- orthorhombic Ni4Sc3Zn4 [Immm]: r²SCAN energy above hull 91 meV/atom, cohesive energy 3.68 eV/atom, states at Fermi level 0.50 per eV per atom, unenhanced Sommerfeld coefficient 12.9 mJ/(mol K²), density 6.32 g/cm³
- orthorhombic CoPaSe3Tl [Cmcm]: r2SCAN+rVV10 energy above hull 31 meV/atom, cohesive energy 4.71 eV/atom, states at Fermi level 0.20 per eV per atom, unenhanced Sommerfeld coefficient 2.82 mJ/(mol K²), density 8.04 g/cm³, formation energy with spin-orbit coupling -0.972 eV/atom
- Pd8PtSn2, (001)-oriented slab, around 12 Å in thickness, indices relative to the ordered structure's axes: PBEsol+DMFT electronic heat capacity coefficient γ 10.99 mJ/(mol K²)
- tetragonal Ag5Cl8Cu [I-4]: r2SCAN+U+rVV10 energy above hull 37 meV/atom, states at Fermi level 0.51 per eV per atom, unenhanced Sommerfeld coefficient 16.9 mJ/(mol K²), density 4.75 g/cm³
- monoclinic MgMnO4Sc [P2/m]: PET-OMat, harmonic, on a structure that the potential relaxed and DFT didn't ratio of the lowest phonon gap's upper edge to its lower (1 if there is no gap) by a learned potential 1, zero-point energy by a learned potential 66.5 meV per atom, vibrational entropy at 298 K by a learned potential 123.9 J/(mol K)
- tetragonal Bi2U [P4/nmm]: r2SCAN+rVV10 energy above hull 0.0 meV/atom, cohesive energy 3.97 eV/atom, states at Fermi level 0.63 per eV per atom, unenhanced Sommerfeld coefficient 4.41 mJ/(mol K²), density 11.96 g/cm³, formation energy with spin-orbit coupling -0.276 eV/atom; vs experiment: Sommerfeld coefficient 20.01 mJ/(mol K²) (at low temperatures, from the heat capacity, on a single crystal), density 12.38 g/cm³ (tetragonal), formation enthalpy -102 kJ/mol, or -0.354 eV/atom (298 K)
- tetragonal CoIn3Ti4 [P4/mmm]: r²SCAN energy above hull 47 meV/atom, cohesive energy 4.08 eV/atom, states at Fermi level 0.75 per eV per atom, unenhanced Sommerfeld coefficient 14.08 mJ/(mol K²), density 7.01 g/cm³
- orthorhombic AlLa6Zn2 [Immm]: r²SCAN energy above hull 67 meV/atom, cohesive energy 3.55 eV/atom, states at Fermi level 1.29 per eV per atom, unenhanced Sommerfeld coefficient 27.27 mJ/(mol K²), density 5.91 g/cm³
- tetragonal GaInLaY [P4mm]: r²SCAN energy above hull 80 meV/atom, cohesive energy 3.95 eV/atom, states at Fermi level 0.59 per eV per atom, unenhanced Sommerfeld coefficient 5.56 mJ/(mol K²), density 6.42 g/cm³
- monoclinic F8GeZn2 [C2/m]: r²SCAN vibrational entropy (50 K) 19 J/(mol K), vibrational entropy (100 K) 66 J/(mol K), vibrational entropy (200 K) 168 J/(mol K), vibrational entropy (298 K) 251 J/(mol K), vibrational entropy (600 K) 424 J/(mol K), vibrational entropy (1000 K) 559 J/(mol K)
- tetragonal GaMgPt2 [P4/mmm]: PBEsol lowest optical phonon at the zone centre (negative if imaginary) 65.29 cm⁻¹, mean linear thermal expansion coefficient at 300 K 12.22 10⁻⁶/K, mean Grüneisen parameter at 300 K 2.234, heat capacity at constant pressure at 300 K 97.36 J/(mol K), entropy at 298.15 K 144.88 J/(mol K)
- amorphous Sn80Zr14Zn6 oxide: r2SCAN+rVV10 (remark: a learned potential made the glass) vibrational entropy at 300 K 2.35 k_B per atom, zero-point energy 68.5 meV/atom